The electron affinity of the dysprosium atom is 1.5 kJ/mol.

The electron affinity of ytterbium is not positive, as its atom forms no stable anion.

Lutetium's electron affinity is 23 kJ/mol.

The element hafnium has an electron affinity of 17 kJ/mol.

Tables give the electron affinity of tantalum as 32 kJ/mol.

Tungsten's electron affinity is 79 kJ/mol.